First-principles data

Within HSE06 hybrid DFT, ThPb [Pm-3m, No. 221] (remark: doubtful: it includes the strain energy of another functional's geometry) is found to have a formation energy of -0.30 eV per atom.
NiAuCu2Zn4 [R-3m, No. 166] was studied in SG4, where its density of states within about 0.4 eV of the Fermi level equals 0.295 states/eV per atom.
MgCd2O3 [Cc, No. 9] was studied in r2SCAN meta-GGA (remark: signs depend on the cell's orientation), where its Pockels coefficient (r23) equals -1.88 pm/V, its Pockels coefficient (r42) equals -1.84 pm/V, its Pockels coefficient (r53) equals 0.39 pm/V and its Pockels coefficient (r31) equals 0.29 pm/V.
The 121Sb Mössbauer spectrum of CaSbTe2 [P4/mmm] was studied in r²SCAN+rVV10, where its isomer shift against InSb (Sb) equals -4.67 mm/s.
In experiments on BN (F-43m), the volume is 5.91 Å³/atom (diffraction). Within r²SCAN+rVV10, BN [Fmm2] is found to have a volume of 8.9 Å³ per atom.
Measurements on Ba2Gd2Si4O13 (C2/c) find a volume of 13.62 Å³/atom (293 K, diffraction). Ba2Gd2Si4O13 [C2/c, No. 15] was studied in r2SCAN meta-GGA, where its volume equals 13.7 Å³ per atom.
Within r2SCAN meta-GGA, the (012) face of Hf2Sn [Pnma, No. 62] is found to have a work function of 4.06 eV.
Within r2SCAN meta-GGA, Y3Ru3Zn [Cmcm] is found to have a mean Bader basin volume (Y) of 16.3 Å³, a mean Bader basin volume (Ru) of 25.9 Å³ and a mean Bader basin volume (Zn) of 18.0 Å³.
Ni2P2Se3S3 [P1, No. 1] was studied in r²SCAN+rVV10, where its hole density of states mass equals 4.2 m_e, its effective density of valence states at 300 K equals 2.2e+20 per cm³ and its distance to the next valence band of its spin equals 0.07 eV.
AlGe [P4/mmm, No. 123] was studied in r2SCAN meta-GGA, where its formation energy equals 0.32 eV per atom.
Ga on Cu's site in delafossite CuGaO2 [R-3m] was studied in r²SCAN with HSE06 band edges (remark: further charges may be stable), where its transition level above valence band (+2/+1) equals 0.61 eV, its transition level below conduction band (+2/+1) equals 1.84 eV, its transition level above valence band (+1/0) equals 1.31 eV and its transition level below conduction band (+1/0) equals 1.14 eV.
The V(Tl) defect in TlCd(NO2)3 [R3, No. 146] (Δμ from equilibrium with the host's decomposition products) was studied in r²SCAN with HSE06 band edges (remark: further charges may be stable), where its formation energy with Fermi level at valence band top (charge 0) equals 1.11 eV and its formation energy with Fermi level at valence band top (charge -1) equals 2.19 eV.
Y2ZnAl3 [P63/mmc, No. 194] was studied in PET-OMAD-S (machine-learned potential), where its lowest optical phonon at the zone centre (negative if imaginary) equals 93.45 cm⁻¹.
Within r²SCAN+rVV10 shifted to the HSE06 gap, TlBa2DyS5 [Cmc21, No. 36] (remark: 4f levels left out) is found to have a theoretical onset above band gap of 0.04 eV, an onset of direct absorption at 10 per μm of 2.88 eV, a direct absorption at 589 nm of 3.8 per μm and an efficiency of an ideal solar cell 0.5 μm thick by direct absorption of 27.2 %.
Within r²SCAN with HSE06 band edges, the V(Ba) defect in BaSr2O3 [Immm, No. 71] is found to have a zero phonon line (electron capture at charge -1) of 2.97 eV, a relaxation energy (electron capture at charge -1) of 0.76 eV, a mean phonon energy (electron capture at charge -1) of 38 meV, a lower bound on the Huang Rhys factor (electron capture at charge -1) of 20.1, a classical barrier to nonradiative capture (electron capture at charge -1) of 1.62 eV and an emission peak if radiative (electron capture at charge -1) of 2.21 eV.
Within r²SCAN+rVV10, Ba2SnBiAs [P21/m, No. 11] is found to have an interband ε2 (0.5 eV) of 2.9, an interband ε2 (0.75 eV) of 4.8, an interband ε2 (1 eV) of 4.3, an interband ε2 (1.25 eV) of 6.0, an interband ε2 (1.5 eV) of 6.2 and an interband ε2 (2 eV) of 9.8.
Within r²SCAN+rVV10, C16H17NO2S [P21, No. 4] is found to have a bulk modulus of 11 GPa.
Cu5Al9TiS20 [Cm, No. 8] was studied in r2SCAN meta-GGA, where its shear modulus equals 37 GPa and its Young's modulus equals 97 GPa.
BaLaAgTe3 [Cmcm, No. 63] was studied in r²SCAN+rVV10, where its electron mass (along a) equals 0.41 m_e, its electron mass (along b) equals 0.99 m_e and its electron mass (along c) equals 1.0 m_e.
SrAlO(BO3) [Pccn, No. 56] was studied in r2SCAN meta-GGA, where its mean Bader charge (Sr) equals 1.67 e, its mean Bader charge (Al) equals 2.57 e, its mean Bader charge (B) equals 2.40 e and its mean Bader charge (O) equals -1.66 e.
Within r2SCAN meta-GGA, CaMg6Ga [Amm2, No. 38] is found to have a nearest neighbours (Mg–Ga) of 3.06 Å, a nearest neighbours (Mg–Mg) of 3.07 Å and a nearest neighbours (Ca–Ga) of 3.14 Å.
Within r²SCAN+rVV10, ScNbO4 (110) covered by Cu (110), fit 3 is found to have a shortest distance across of 1.92 Å and an interface dipole of 0.837 eV.
yellow-phase CsPbI3 was studied in r²SCAN+rVV10, where its rms displacement at 298 K (I, a) equals 0.163 Å, its rms displacement at 298 K (I, b) equals 0.159 Å and its rms displacement at 298 K (I, c) equals 0.165 Å.
Within r²SCAN+U, Mg5CoO6 [C2/m] is found to have an elastic constant (C11) of 347 GPa, an elastic constant (C12) of 91.0 GPa, an elastic constant (C13) of 75.6 GPa, an elastic constant (C22) of 346 GPa, an elastic constant (C23) of 76.3 GPa and an elastic constant (C33) of 360 GPa.
C5H10F6N2O4Se2 [P21/c, No. 14] was studied in rVV10, where its formation energy equals -0.57 eV per atom.
Within r²SCAN+U, orthorhombic YFeO3 [Pnma] (remark: in its own antiferromagnetic order) is found to have a magnetic moment of 0.00 μB per atom.
Within HSE06 hybrid DFT, La2CuRhO6 [P21/m, No. 11] is found to have a theoretical band gap of 0.61 eV.
Within r2SCAN meta-GGA, MoF5 [C2/c, No. 15] is found to have a largest spin moment on one atom of 0.577 μB.
Within r2SCAN meta-GGA, SrScSi4N7 [P63mc, No. 186] is found to have a largest longitudinal e of 0.17 C/m², a largest longitudinal d of 0.6 pC/N, a largest shear d of 0.8 pC/N, a size of hydrostatic d of 0.1 pC/N, a largest longitudinal g of 5.0 mV m/N and a largest thickness coupling k2 of 0.1 %.
Within r2SCAN meta-GGA, Na3Tl2InO6 [C2/m, No. 12] is found to have an energy above hull of 3 meV/atom, a cohesive energy of 3.67 eV/atom, a density of 7.28 g/cm³ and a formation energy with spin-orbit coupling of -1.416 eV/atom.
Within r²SCAN+rVV10 shifted to the HSE06 gap, C10H11NOS [P-1, No. 2] is found to have an onset of direct absorption at 1 per μm of 4.93 eV, a theoretical onset above band gap of 0.13 eV, an onset of direct absorption at 10 per μm of 5.07 eV, a direct absorption at 589 nm of 0.00 per μm and an efficiency of an ideal solar cell 0.5 μm thick by direct absorption of 0.0 %.
Within r2SCAN meta-GGA, Ba8Bi4O17 [Cm] is found to have an electron mass (at 5° from c) of 0.77 m_e, an electron mass (along b) of 3.3 m_e and an electron mass (at 5° from the normal to the bc plane) of 7.7 m_e.